hybrid DFT (HSE06) run on BiCuTe2 (P-3m1) finished: mean atomic volume = 29.8 Å³ per atom
rVV10 run on Ta2PdS6 (C2/m), +2% biaxial strain in the (100) plane finished: mean atomic volume = 20.6 Å³ per atom [observed: unstrained Ta2PdS6 (C2/m): volume = 19.25 Å³/atom (diffraction)]
r2SCAN0 run on D022 VNi3 (I4/mmm) finished: mean atomic volume = 10.9 Å³ per atom [observed: volume = 11.31 Å³/atom (diffraction)]
r2SCAN+rVV10 run on GaSb3STe5 (R3m), P = 1 GPa finished: mean atomic volume = 28.9 Å³ per atom